Formula, Space group, Case, Functional, Remark, Result, experiment
Hf₃Nb₃Sn₂, "R32, rhombohedral", -, DFT (r2SCAN), -, mean interband ε2 from 800 to 2500 nm 38, -
Ta4CuSi, I422, -, DFT (r2SCAN), -, elastic constant (C11) 376 GPa; elastic constant (C12) 159 GPa; elastic constant (C13) 137 GPa; elastic constant (C33) 401 GPa; elastic constant (C44) 165 GPa; elastic constant (C66) 145 GPa, -
W₄Mo, "Fmmm, orthorhombic", -, DFT (PBEsol), -, lowest optical phonon at the zone centre (negative if imaginary) 79.16 cm⁻¹, -
PbTiO3, Amm2, -, WC, -, volume 12.4 Å³ per atom, "PbTiO3 (P4mm): volume 12.67 Å³/atom (158 K, diffraction)"
Ca₂MgN, "R-3m, rhombohedral", -, DFT (r2SCAN), -, "electrons per atom (filled shells, N 2p) 4.9; band centre from the Fermi level (filled shells, N 2p) -1.88 eV", -
KGdGe₂O₆, "C2/c, monoclinic", -, DFT (r2SCAN), -, electron density of states mass 0.48 m_e; effective density of conduction states at 300 K 8.4e+18 per cm³; distance to the next conduction band of its spin 1.00 eV; hole mass 5.1 m_e; hole density of states mass 4.7 m_e; effective density of valence states at 300 K 2.5e+20 per cm³, -
Nb₁₄MoPt, "P4/mmm, tetragonal", -, DFT (r2SCAN), -, interband ε2 (3 eV) 17; interband ε2 (5 eV) 17, -
"amorphous TiO₂-La₂O₃ (25.8 mol% La₂O₃, balance TiO₂)", -, -, r2SCAN+rVV10, a learned potential made the glass; this method failed its lab check; its conductivities tend to be low, Allen-Feldman thermal conductivity (100 K) 0.403 W/(m K); Allen-Feldman thermal conductivity (150 K) 0.562 W/(m K); Allen-Feldman thermal conductivity (200 K) 0.679 W/(m K); Allen-Feldman thermal conductivity (250 K) 0.763 W/(m K); Allen-Feldman thermal conductivity (400 K) 0.898 W/(m K); Allen-Feldman thermal conductivity (500 K) 0.940 W/(m K), -
InAl₂PSb₂, "P3m1, trigonal", -, DFT (PBEsol), -, lowest optical phonon at the zone centre (negative if imaginary) 35.30 cm⁻¹; mean lattice thermal conductivity at 300 K 10.49 W/(m K); lattice thermal conductivity across the c axis at 300 K 12.22 W/(m K); lattice thermal conductivity along the c axis at 300 K 7.042 W/(m K); mean lattice thermal conductivity at 300 K with a single isotope of each element 10.56 W/(m K), -
CaNiCo₂O₆, "Cmcm, orthorhombic", temperature: 300, "Boltzmann equation in PET-MAD, on a structure that the potential relaxed and DFT didn't", -, "mean lattice thermal conductivity at 300 K by the Boltzmann equation in a learned potential 27.44 W/(m K); lattice thermal conductivity in its best direction at 300 K by the Boltzmann equation in a learned potential 37.87 W/(m K); lattice thermal conductivity in its worst direction at 300 K by the Boltzmann equation in a learned potential 7.49 W/(m K); ratio of the best direction's lattice thermal conductivity to the worst's at 300 K by the Boltzmann equation in a learned potential 5.05; mean lattice thermal conductivity with one isotope of each element at 300 K by the Boltzmann equation in a learned potential 28.13 W/(m K); mean width of the phonons, as a share of their frequency, at 300 K by the Boltzmann equation in a learned potential 0.60 %", -
ScH₂Cl₃, "P6₃/mmc, hexagonal", -, r2SCAN+rVV10 shifted to the HSE06 gap, -, refractive index at long wavelengths 1.70; electronic permittivity 2.90; refractive index at 589 nm 1.74; birefringence at long wavelengths 0.111; birefringence at 589 nm 0.121; Abbe number 27, -
Cs2SnIBr3, I4mm, -, r2SCAN+rVV10, -, volume 43.7 Å³ per atom, -
Ca2AlTiSi2O9F, P1, -, r2SCAN with spin–orbit coupling, -, r2SCAN gap with the coupling 3.87 eV, -
InAlAs₂, "R3m, rhombohedral", at T = 600 K, r2SCAN+rVV10, -, lattice thermal conductivity (a) 12 W/(m K); lattice thermal conductivity (b) 12 W/(m K); lattice thermal conductivity (c) 8.6 W/(m K), -
AgZnRuF6, P-31c, -, DFT (r2SCAN), -, distance to the next valence band of its spin 0.00 eV, -
Sr₃YRhO₆, "R-3c, rhombohedral", holes, HSE06 with spin–orbit coupling, "The holes are so heavy that they may hop rather than move in bands, which the calculation assumes", highest power factor over relaxation time (300 K) 11 ×10¹⁰ W/(m K² s); highest power factor over relaxation time (600 K) 12 ×10¹⁰ W/(m K² s); highest power factor over relaxation time (900 K) 12 ×10¹⁰ W/(m K² s), -
(0001) Sn₅Te₆ surface, "R-3m, rhombohedral", -, r2SCAN+rVV10, -, surface energy 0.17 J/m², -
Sr₂₄Ca₇PdO₃₂, "R3m, rhombohedral", -, DFT (r2SCAN), -, net moment 0.00 μB per atom, -
Gd(SO4)F, Pnma, -, DFT (r2SCAN), -, hole mass (along a) 5.6 m_e; hole mass (along c) 12 m_e; hole mass (along b) 16 m_e, -
C₁₆H₁₃ClO₂, "P2₁, monoclinic", -, r2SCAN+rVV10, -, nearest neighbours (H–O) 0.99 Å; nearest neighbours (C–H) 1.08 Å; nearest neighbours (C–C) 1.34 Å; nearest neighbours (C–O) 1.37 Å; nearest neighbours (C–Cl) 1.74 Å, -
silver sulfide, "Cmcm, orthorhombic", -, HSEsol, -, volume 20.5 Å³ per atom, Ag2S (P21/c): volume 18.93 Å³/atom (diffraction)
Th(SO₄)(TeO₃), "P2₁/c, monoclinic", -, DFT (r2SCAN), -, mean electron mass 4.80 electron masses, -
γ-InSe, R3m, at 4.5 GPa, rev-vdW-DF2, -, lowest optical phonon at the zone centre (negative if imaginary) 41.00 cm⁻¹, -
CdZn₄Se₄S, "R3m, rhombohedral", "bands: hse06, direction: fastest, kelvin: 300, field: 20, length: 50", ensemble Monte Carlo (on r2SCAN's valleys corrected by HSE06), -, maximum drift velocity of electrons 1.88 10⁷ cm/s; field at which electrons reach 90% of their maximum velocity 27 kV/cm; field at the electrons' peak velocity 35 kV/cm; fall of the electrons' velocity between the field of its maximum and twice that field 33 %; drift velocity of electrons at 20 kV/cm 1.287 10⁷ cm/s; mean energy of electrons at 20 kV/cm 0.082 eV, -